Compound	Symmetry	System	Method	Remark	Result	observed
ScPd2Cd	Fm-3m, #225	-	r²SCAN	-	NN Pd–Cd separation 2.82 Å; NN Sc–Pd separation 2.82 Å	-
Sc5ZrRh6	Cmmm, #65	-	r²SCAN	-	lightness (L*) 71; CIELAB a* 8; colour coordinate b* 13; CIE 1976 a,b chroma 15	-
La2BiSb4	P-4m2, #115	-	r2SCAN+rVV10	-	principal EFG component V_zz at the La site 5.64 ×10²¹ V/m²; EFG asymmetry parameter η at the La site 0.52; absolute value of the nuclear quadrupole coupling constant of lanthanum 28.1 MHz; position of the highest-frequency peak in the lanthanum NQR spectrum 5.85 MHz; principal EFG component V_zz at the Bi site 16.7 ×10²¹ V/m²; EFG asymmetry parameter η at the Bi site 0.00	-
V2Ru2Ge	R-3m, #166	-	r²SCAN	-	reflectivity (450 nm) 63 %; reflectivity (550 nm) 58 %; reflectivity (633 nm) 56 %; reflectivity (650 nm) 56 %	-
HfTa5Nb4	P4/mmm, #123	-	r²SCAN	-	average partial charge on hafnium by Bader partitioning 0.83 e; average partial charge on tantalum by Bader partitioning -0.23 e; average partial charge on niobium by Bader partitioning 0.08 e	-
C7H12N2O3	P-1, #2	-	r2SCAN+rVV10	-	2p orbital population per C atom (occupied states) 2.7; occupied C 2p band center relative to the valence band maximum -5.35 eV; 1s orbital population per H atom (occupied states) 0.7; occupied H 1s band center relative to the valence band maximum -5.96 eV; 2p orbital population per O atom (occupied states) 4.8; occupied O 2p band center relative to the valence band maximum -3.00 eV	-
Ca2Zn3Al5	Ibam, #72	-	r²SCAN	-	single-crystal elastic constant C11 122 GPa; single-crystal elastic constant C12 45.8 GPa; single-crystal elastic constant C13 46.1 GPa; single-crystal elastic constant C22 114 GPa; single-crystal elastic constant C23 30.7 GPa; single-crystal elastic constant C33 116 GPa	-
HgCl2	Pnma, #62	(100)-plane biaxial strain: +3%	HSE06+D3	-	V/N 31 A^3/atom	unstrained HgCl2 (Pnma): volume 27.37 Å³/atom (diffraction)
Ba2BiCoO6	I4/mmm, #139	O 1s	HSE06	-	binding energy below the valence band edge 526.59 eV	-
CsKHfF6	P312, #149	-	PET-MAD-S 1.6 (machine-learned potential)	-	minimum optical phonon frequency ω_min at the Γ point (imaginary modes negative) 23.38 cm-1	-
BaCaSn	Pnma, #62	-	r²SCAN	-	average second-order on-site IFC of Ba atoms 41 N/m; average second-order on-site IFC of Ca atoms 55 N/m; average second-order on-site IFC of Sn atoms 58 N/m	-
Li2MnSiSe4	Pmn21	-	r²SCAN	-	distance to the convex hull 0.0 meV/atom; E_coh 3.65 eV atom⁻¹; mass per unit volume 3.67 g/cc	-
SrMoO4	I4/mcm, #140	-	vdW-DF	-	electron effective mass 1.18 m₀	-
KLi2NpBr6	R3, #146	-	r2SCAN+rVV10	-	J_s 0.16 T	-
Rb4Cu2SbP	Amm2, #38	-	r2SCAN+rVV10	-	distance to the convex hull 26 meV/atom; E_coh 2.63 eV atom⁻¹; mass per unit volume 4.04 g/cc; ΔE_f with SOC -0.393 eV atom⁻¹	-
Y2ScAg6	C2/m, #12	-	r²SCAN	-	DOS at the Fermi level 0.50 per eV per atom	-
melt-quenched amorphous Ge33.33O66.67 (at.%)	-	substitutional carbon impurity at the germanium site (C_{Ge})	HSE06	this method missed its lab check; a learned potential made the glass; only 3 of 6 sites gave a value	trap level σ over sites (vertical transition -1 → 0, energies from E_v) 0.69 eV	-
Y2Se3	C2/m, #12	-	r2SCAN+rVV10	-	incompressibility 46 GPa	-
cubic BaF2(111) deposited on fluorite-type NiSi2(111)	-	-	r2SCAN+rVV10	an idealized interface; this method failed its lab check	inverse areal capacitance of the interface with ions free to relax -0.4 m²/F; additional equivalent oxide thickness (EOT) including ionic relaxation -0.1 Å	-
MgHgSi2As4	I-4, #82	(110) face, top layer As, then MgSi, from the bulk band edges	HSE06	-	CBM depth below vacuum 3.8 eV	-
Ba3BPS7	Pnma, #62	-	HSE06	-	calculated band gap E_g 3.3 eV	-
Cr2InTaO6	R3, #146	-	r²SCAN	doubtful: differences from other cells or methods may come from unequal k-meshes, smearings or other settings	largest atomic spin magnetic moment 3.518 μB	-
chalcopyrite-type CuPN2	-	substitutional cadmium impurity at the copper site (Cd_{Cu}), host decomposition products as atomic reservoirs	r2SCAN with HSE06 band edges	further charges may be stable	E_form (E_F at midgap) 2.02 eV	-
MgHgS2	P3m1	Hg on Mg's site, in the growth that favours it most	r2SCAN with HSE06 band edges	-	E_form (E_F at midgap) 0.04 eV	-